{"compound": "BiGa2Pt2", "space_group": "I4/mmm", "method": "r2SCAN", "average Bader volume per Pt atom [Å³]": 22.3, "average Bader volume per Ga atom [Å³]": 12.6, "average Bader volume per Bi atom [Å³]": 23.4}
{"compound": "MoCoSeO6", "space_group": "P21212", "method": "r2SCAN+U+rVV10", "modulus of the molybdenum nuclear quadrupole coupling e²Qq/h [MHz]": 4.21, "highest ν_NQR(Mo) [MHz]": 1.23, "V_zz at the Se nucleus [×10²¹ V/m²]": -36.4, "electric field gradient asymmetry η at the selenium nucleus": 0.55}
{"compound": "TaCuS3", "space_group": "Pnma", "method": "r2SCAN", "remark": "without LO-TO splitting", "ω_max(Γ) [cm^-1]": 430}
{"compound": "stannite-type ZnCu2GeTe4", "system": "under uniaxial strain of +1.5% in the [100] direction", "method": "r2SCAN", "wavenumber of the lowest-lying optical phonon at the Brillouin zone centre (negative if imaginary) [cm^-1]": 55.31}
{"compound": "CsNaFe9(PO4)6F2", "space_group": "P-1", "method": "r2SCAN+U shifted to the HSE06 gap", "optical absorption edge at 1 μm⁻¹ (direct transitions only) [eV]": 4.24, "calculated onset energy in excess of the band gap E_g [eV]": 0.79, "optical absorption edge at 10 μm⁻¹ (direct transitions only) [eV]": 6.03, "direct absorption coefficient at 589 nm [per μm]": 0.00, "maximum theoretical PV efficiency for a 0.5-micrometer-thick absorber (direct absorption only) [%]": 0.2}
{"compound": "Al2Pt4ScY", "space_group": "P-6m2", "method": "PBEsol", "remark": "without LO-TO splitting", "ω_max(Γ) [cm^-1]": 317}
{"compound": "Ta2MgO6", "space_group": "P42/mnm", "method": "r2SCAN", "cohesive energy E_c including the spin-orbit interaction [eV/atom]": 6.89}
{"compound": "La2WO6", "space_group": "P212121", "method": "r2SCAN", "mean atomic volume [Å³ per atom]": 15, "experimental value": "La2WO6 (Pmn21): volume = 15.04 Å³/atom (298 K, diffraction)"}
{"compound": "Hg0.375Cd0.625S0.5625Te0.4375/Hg0.4375Mg0.5625S0.1875Se0.8125, coherently strained to (001)-oriented Hg0.6875Mg0.3125Se", "method": "HSE06 + SOC", "conduction band offset (Hg0.4375Mg0.5625S0.1875Se0.8125 relative to Hg0.375Cd0.625S0.5625Te0.4375) [eV]": 0.280, "valence band offset (Hg0.375Cd0.625S0.5625Te0.4375 relative to Hg0.4375Mg0.5625S0.1875Se0.8125) [eV]": 0.600, "calculated band gap E_g of Hg0.375Cd0.625S0.5625Te0.4375 [eV]": 0.683, "calculated band gap E_g of Hg0.4375Mg0.5625S0.1875Se0.8125 [eV]": 1.564}
{"compound": "C20H28N6O6", "space_group": "P-1", "method": "r2SCAN+rVV10", "m*_h (13° off [1−10]) [m_e]": 6.1}
{"compound": "GaInCu2Se4", "space_group": "I-4", "system": "holes", "method": "r2SCAN + SOC", "remark": "The undoped crystal's own electrons and holes change the coefficient by 10 μV/K or more up to 10¹⁹ per cm³ at 600 K and up to 10²⁰ at 900 K, and the second set's often at heavier doping and lower temperature too. Those values, of which some even have their sign reversed, hang on the gap, and on giving electrons and holes the same relaxation time. r2SCAN usually makes a gap too narrow. HSE06 gives these bands a gap of 1.03 eV", "peak relaxation-time-normalized power factor at room temperature [×10¹⁰ W/(m K² s)]": 15, "peak relaxation-time-normalized power factor at 600 K [×10¹⁰ W/(m K² s)]": 42, "peak relaxation-time-normalized power factor at 900 K [×10¹⁰ W/(m K² s)]": 65}
{"compound": "RhNiMo2", "space_group": "Pmmn", "method": "r2SCAN", "remark": "metallic, and in good metals electrons carry most of the heat", "B/G ratio": 2.25, "longitudinal sound velocity [km s⁻¹]": 6.37, "shear-wave speed c_s [km s⁻¹]": 3.36, "v_m [km s⁻¹]": 3.76, "Debye temperature θ_D [K]": 468, "theoretical minimum κ_L [W/m·K]": 1.3}
{"compound": "NiAu5Zn6", "space_group": "Immm", "method": "r2SCAN", "real part of the dielectric function at 633 nm": -11, "Im(ε) at 633 nm": 11}
{"compound": "Sc3Ge5", "space_group": "Fdd2", "method": "r2SCAN", "worst-axis resistivity scaling figure of merit ρ_0 × λ [×10⁻¹⁶ Ω m²]": 40.4}
{"compound": "theta-TaN", "system": "(10-10) biaxial strain, ε = -1.5%", "method": "MS-B86bl", "density of electronic states g(E) within roughly 0.2 eV on either side of the Fermi level [states/eV per atom]": 0.027, "total energy per atom referenced to zero strain [meV per atom]": 13.01, "average in-plane stress (tensile positive) [GPa]": -12.78}
{"compound": "TiSn2O6", "space_group": "P42/mnm", "method": "r2SCAN", "mean atomic volume [Å³ per atom]": 12}
{"compound": "Cu5PtMg6", "space_group": "Cmmm", "method": "r2SCAN", "unscreened Drude ħω_p [eV]": 7.40, "lowest of the three principal unscreened plasma energies [eV]": 7.24, "first (lowest) plasmon energy [eV]": 12.10, "−ε′/ε″ (633 nm)": 1.3, "α_s (opaque sample) [%]": 18, "daylight transmittance of a 10 nm film [%]": 27}
{"compound": "MoErB4", "space_group": "Pbam", "system": "(100) surface, terminated by B (out of ErMoB), with B, ErMo (out of ErMoB) and B beneath, from the bulk band edges", "method": "r2SCAN", "remark": "4f levels left out", "surface IP [eV]": 4.6}
{"compound": "CsKCoCl4", "space_group": "P21/m", "method": "r2SCAN+U+rVV10", "modulus of the potassium nuclear quadrupole coupling e²Qq/h [MHz]": 1.90, "highest ν_NQR(K) [MHz]": 1.08, "V_zz at the Co nucleus [×10²¹ V/m²]": 0.80, "electric field gradient asymmetry η at the cobalt nucleus": 0.50, "modulus of the cobalt nuclear quadrupole coupling e²Qq/h [MHz]": 8.13, "highest ν_NQR(Co) [MHz]": 1.70}
{"compound": "Au3LaGe", "space_group": "Cm", "method": "PBEsol", "remark": "without LO-TO splitting", "ω_max(Γ) [cm^-1]": 220}
{"compound": "Mg2TeSe", "space_group": "I-42d", "method": "r2SCAN+rVV10", "orientation-averaged linear expansion coefficient α(300 K) [10⁻⁶/K]": 5.5, "mean CLTE, 300 K to 1000 K [10⁻⁶/K]": 6.3, "mean linear CTE at room temperature (full QHA) [10⁻⁶/K]": 5.7, "average Gruneisen parameter at room temperature": 0.56, "(∂P/∂T)_V at room temperature [MPa/K]": 0.73, "relative volume increase due to zero-point motion [% of volume]": 0.47}
{"compound": "Pb2CoMn3V2", "space_group": "R3m", "method": "MACE-MPA-0 (machine-learned potential)", "shear modulus (VRH average) [GPa]": 33.68, "isotropic Young's modulus in the Voigt–Reuss–Hill (VRH) scheme [GPa]": 90.49, "elastic modulus C11 [GPa]": 157.7, "elastic modulus C12 [GPa]": 73.57, "elastic modulus C13 [GPa]": 55.57, "elastic modulus C33 [GPa]": 181.7}
{"compound": "BiSn3Te4", "space_group": "R-3m", "method": "PBEsol", "density of electronic states g(E) within roughly 0.2 eV on either side of the Fermi level [states/eV per atom]": 0.524}
{"compound": "YF3", "space_group": "P-3c1", "system": "Ca substituting for Y (CaY), 1 of 6 replaced", "method": "ωB97X", "calculated widest band gap in the vicinity of the Fermi level [eV]": 10.64, "calculated HOMO-LUMO gap [eV]": 4.473, "M_tot per cell [μ_B]": 1, "max. atomic spin moment m_s [μ_B]": 0.284}